monoclinic Ag2LiNaS4Sr2 (Cm, #8)
functional: r²SCAN
cell volume per atom: 22 Å^3/atom

tetragonal Ba2Ga5Sn3 (P-4m2, #115)
functional: r²SCAN
cell volume per atom: 26 Å^3/atom

MgPb4SSe4 (I4/m)
functional: HSE06
cell volume per atom: 27 Å^3/atom

hexagonal Ga3Hf5 (P63/mcm, #193), -0.8% biaxial strain in the (0001) plane
functional: r²SCAN
cell volume per atom: 19 Å^3/atom
experimental value: unstrained Ga3Hf5 (P63/mcm): volume = 19.48 Å³/atom (diffraction)

Hf16C5N3 (R-3m)
functional: r²SCAN
cell volume per atom: 16 Å^3/atom

trigonal CdS3Zn2 (P3m1, #156)
functional: PBEsol
cell volume per atom: 21 Å^3/atom

ScInSi2 (P-3m1)
functional: HSE06
cell volume per atom: 20 Å^3/atom

rhombohedral F3O3PbRe (R3, #146)
functional: r²SCAN+rVV10
cell volume per atom: 13 Å^3/atom

orthorhombic CdO6PtSn2 (Cmmm, #65), +1.5% uniaxial strain along [001]
functional: BLYP
cell volume per atom: 14 Å^3/atom

monoclinic BiF7Pb (P21, #4)
functional: r²SCAN
cell volume per atom: 16 Å^3/atom

orthorhombic BaBrCl (Pnma, #62)
functional: r²SCAN
cell volume per atom: 34 Å^3/atom

tetragonal Cl2HK (I4/mcm, #140)
functional: PBEsol
cell volume per atom: 23 Å^3/atom

trigonal Hf2NiS4 (P-3m1, #164)
functional: r²SCAN
cell volume per atom: 19 Å^3/atom

monoclinic AlCuSTe (Cc, #9)
functional: r²SCAN
cell volume per atom: 22 Å^3/atom

cubic CoRuScTi (F-43m, #216)
functional: r²SCAN
cell volume per atom: 15 Å^3/atom

hexagonal Mo2PtS8W (P-6m2, #187)
functional: HSE06+D3(BJ)
cell volume per atom: 17 Å^3/atom